Computed values

monoclinic gallium telluride by r2SCAN+rVV10 -> volume 30.4 Å³/atom [observed: volume 29.94 Å³/atom (diffraction)]
ordered Pd2CuIn0.5Ga0.5 (I4/mmm) by DFT (PBEsol) -> volume 14.3 Å³/atom
LiAgPb2S3 (Cm) by hybrid DFT (HSE06) -> volume 24.4 Å³/atom
C22H28CuN2O10 (P-1) by r2SCAN+rVV10 -> volume 8.9 Å³/atom
SrRh2SiGe (P4/nmm) by HISS -> volume 17.7 Å³/atom
ordered ZnPSe2.5S0.5 (P1) by rVV10 -> volume 23.1 Å³/atom
ordered Mg0.25Hg0.75Se0.5Te0.5 (Cmm2) by hybrid DFT (HSE06) -> volume 31.6 Å³/atom
Y2RuAg (P4/mmm) by DFT (r2SCAN) -> volume 21.4 Å³/atom
Au2Am(SO4)4 (C2/m) by DFT (r2SCAN) -> volume 14.4 Å³/atom
BaSb2 (Pc) by r2SCAN+rVV10 -> volume 36.7 Å³/atom [observed: BaSb2 (P21/m): volume 34.73 Å³/atom (293 K, diffraction)]
ThV4O12 (Pbcn) by DFT (r2SCAN) -> volume 17.8 Å³/atom
GaAl2As2Sb (Pm) by DFT (PBEsol) -> volume 24.7 Å³/atom